In experiments on BaHgS2 (Pmc21), the volume is 27.86 Å³/atom (296 K, diffraction). Within HSE, BaHgS2 in Pmc21, no. 26 is found to have a volume of 28.3 Å³/atom.
AgOF in P-1, no. 2 was studied in r²SCAN, where its volume equals 15.0 Å³/atom.